DFT results

Q: What does PBEsol+DMFT give for Zr4TiZn (space group P4/mmm, #123)?
A: The linear specific heat coefficient γ is 20.250 mJ/(mol K²).

Q: What does r2SCAN meta-GGA give for Hf2Mo2C3 (space group C2/m, #12)?
A: The E above hull is 43 meV atom⁻¹, the cohesive energy per atom is 7.32 eV/atom, the D(E_F) is 0.39 per eV per atom, the band value of the electronic specific heat coefficient is 6.44 mJ/(mol K²), the mass density is 10.91 g cm⁻³ and the formation energy with SOC is -0.634 eV/atom.

Task: estimate the r2SCAN meta-GGA result for HfTiP (space group Pnma, #62).
Answer: E above hull 0.0 meV atom⁻¹, cohesive energy per atom 6.02 eV/atom, D(E_F) 0.72 per eV per atom, band value of the electronic specific heat coefficient 5.13 mJ/(mol K²), mass density 8.87 g cm⁻³ and formation energy with SOC -1.213 eV/atom

Q: What does DFT (PBEsol) give for GaAl2N3 (space group Cmc21, #36)?
A: The wavenumber of the lowest-lying optical phonon at the Brillouin zone centre (negative if imaginary) is 174.7 1/cm, the coefficient of linear expansion at 300 K averaged over the three principal axes is 3.342 10⁻⁶/K, the Grüneisen γ(300 K) is 0.799, the heat capacity C_p at 300 K is 96.84 J/(mol K) and the entropy S at T = 298.15 K is 72.90 J/(mol K).

Q: What does r2SCAN+rVV10 give for a-AlLaON (33 at.% Al, 12.2 at.% La, 29.1 at.% O and 25.8 at.% N) (remark: a learned potential made the glass)?
A: The vibrational entropy at 300 K is 2.00 k_B per atom and the zero-point vibrational energy is 80.7 meV atom⁻¹.

Q: What does PBEsol+DMFT give for CrWPt10 (space group I4/mmm, #139)?
A: The linear specific heat coefficient γ is 46.68 mJ/(mol K²).

Q: What does r2SCAN meta-GGA give for YMn6Al6 (space group Imm2, #44)?
A: The E above hull is 33 meV atom⁻¹, the cohesive energy per atom is 3.78 eV/atom, the D(E_F) is 0.48 per eV per atom, the band value of the electronic specific heat coefficient is 14.8 mJ/(mol K²) and the mass density is 4.75 g cm⁻³.

Q: What does r2SCAN meta-GGA give for LaYCo2Si4 (space group Amm2, #38)?
A: The E above hull is 32 meV atom⁻¹, the cohesive energy per atom is 5.23 eV/atom, the D(E_F) is 0.45 per eV per atom, the band value of the electronic specific heat coefficient is 8.56 mJ/(mol K²) and the mass density is 5.59 g cm⁻³.

Q: What does r2SCAN meta-GGA give for Y5CuSe4 (space group C2/m, #12)?
A: The E above hull is 18 meV atom⁻¹, the cohesive energy per atom is 5.15 eV/atom, the D(E_F) is 0.37 per eV per atom, the band value of the electronic specific heat coefficient is 8.8 mJ/(mol K²) and the mass density is 5.70 g cm⁻³.

Q: What does r2SCAN meta-GGA give for HfZr2NiIr2Ga3 (space group Amm2, #38)?
A: The E above hull is 1 meV atom⁻¹, the cohesive energy per atom is 5.88 eV/atom, the D(E_F) is 0.36 per eV per atom, the band value of the electronic specific heat coefficient is 7.74 mJ/(mol K²), the mass density is 11.34 g cm⁻³ and the formation energy with SOC is -0.864 eV/atom.

Task: estimate the r2SCAN meta-GGA result for Y2CoAl8 (space group P4/mmm, #123).
Answer: E above hull 19 meV atom⁻¹, cohesive energy per atom 4.24 eV/atom, D(E_F) 0.29 per eV per atom, band value of the electronic specific heat coefficient 7.4 mJ/(mol K²) and mass density 3.84 g cm⁻³

Task: estimate the r2SCAN meta-GGA result for AgRhF6 (space group P21/c, #14).
Answer: 50 K vibrational entropy 26.4 J/(mol K), 100 K vibrational entropy 71.2 J/(mol K), 200 K vibrational entropy 150.4 J/(mol K), 298 K vibrational entropy 212.0 J/(mol K), 600 K vibrational entropy 338.4 J/(mol K) and 1000 K vibrational entropy 436.8 J/(mol K)

Q: What does r2SCAN, harmonic give for Ti2C (space group Fd-3m)?
A: The band-edge frequency ratio f_upper/f_lower of the first phononic bandgap calculated with r2SCAN (1 if no gap exists) is 1.58, the vibrational zero-point energy at the r²SCAN level is 70.6 meV atom⁻¹ and the vibrational entropy S_vib at 298 K (r2SCAN) is 50.4 J/(mol K).

Task: estimate the r2SCAN meta-GGA result for Nb2WRh (space group P4/mmm, #123).
Answer: E above hull 62 meV atom⁻¹, cohesive energy per atom 6.79 eV/atom, D(E_F) 0.82 per eV per atom, band value of the electronic specific heat coefficient 7.68 mJ/(mol K²), mass density 11.95 g cm⁻³ and formation energy with SOC -0.207 eV/atom

Task: estimate the r2SCAN, quasi-harmonic to first order, at constant pressure, with the electrons' part, if any result for cubic AlN (space group F-43m, #216).
Answer: constant-pressure heat capacity C_p at 300 K computed with the r2SCAN functional 30.0 J/(mol K)
Experimentally, AlN (P63mc) has a heat capacity of 29.6 J/(mol K) (300 K).

Q: What does r2SCAN meta-GGA give for ZrRuAu2 (space group P4/mmm, #123)?
A: The E above hull is 63 meV atom⁻¹, the cohesive energy per atom is 5.13 eV/atom, the D(E_F) is 0.16 per eV per atom, the band value of the electronic specific heat coefficient is 1.56 mJ/(mol K²), the mass density is 14.41 g cm⁻³ and the formation energy with SOC is -0.454 eV/atom.

Q: What does r2SCAN meta-GGA give for AgTlTe (space group Pnma, #62)?
A: The wavenumber of the lowest-lying optical phonon at the Brillouin zone centre (negative if imaginary) is 21.80 1/cm, the coefficient of linear expansion at 300 K averaged over the three principal axes is 28.85 10⁻⁶/K, the Grüneisen γ(300 K) is 2.318, the heat capacity C_p at 300 K is 78.54 J/(mol K) and the entropy S at T = 298.15 K is 176.52 J/(mol K).
Experimentally, it has a standard entropy of 168.8 J/(mol K) (298 K, EMF against temperature).

Q: What does r2SCAN meta-GGA give for CaPtZn2Si (space group Imm2)?
A: The E above hull is 89 meV atom⁻¹, the cohesive energy per atom is 3.67 eV/atom, the D(E_F) is 0.42 per eV per atom, the band value of the electronic specific heat coefficient is 4.90 mJ/(mol K²), the mass density is 7.35 g cm⁻³ and the formation energy with SOC is -0.583 eV/atom.

Q: What does r2SCAN meta-GGA give for Li8CeO6 (space group R-3)?
A: The 50 K vibrational entropy is 8 J/(mol K), the 100 K vibrational entropy is 42 J/(mol K), the 200 K vibrational entropy is 142 J/(mol K), the 298 K vibrational entropy is 242 J/(mol K), the 600 K vibrational entropy is 464 J/(mol K) and the 1000 K vibrational entropy is 645 J/(mol K).

Q: What does r2SCAN meta-GGA give for Sc3TaRh4 (space group P4/mmm, #123)?
A: The E above hull is 58 meV atom⁻¹, the cohesive energy per atom is 6.10 eV/atom, the D(E_F) is 0.58 per eV per atom, the band value of the electronic specific heat coefficient is 10.88 mJ/(mol K²), the mass density is 9.19 g cm⁻³ and the formation energy with SOC is -0.879 eV/atom.

Task: estimate the r2SCAN+rVV10 result for amorphous La61Al39 oxide (remark: a learned potential made the glass).
Answer: vibrational entropy at 300 K 2.62 k_B per atom and zero-point vibrational energy 64.9 meV atom⁻¹

Task: estimate the PBEsol+DMFT result for NbPt4Se8Te2 (space group P3m1).
Answer: linear specific heat coefficient γ 14.85 mJ/(mol K²)

Task: estimate the r2SCAN+rVV10 result for SrTeS3 (space group Pna21, #33).
Answer: 50 K vibrational entropy 28.0 J/(mol K), 100 K vibrational entropy 71.5 J/(mol K), 200 K vibrational entropy 137.5 J/(mol K), 298 K vibrational entropy 182.5 J/(mol K), 600 K vibrational entropy 266.5 J/(mol K) and 1000 K vibrational entropy 329.5 J/(mol K)

Task: estimate the r2SCAN meta-GGA result for Cu2Al2TeS3 (space group C2).
Answer: C_V at 50 K 49.6 J/(mol K), C_V at 100 K 102.4 J/(mol K), C_V at 200 K 156.8 J/(mol K), C_V at 298 K 177.6 J/(mol K), C_V at 600 K 193.6 J/(mol K) and C_V at 1000 K 197.6 J/(mol K)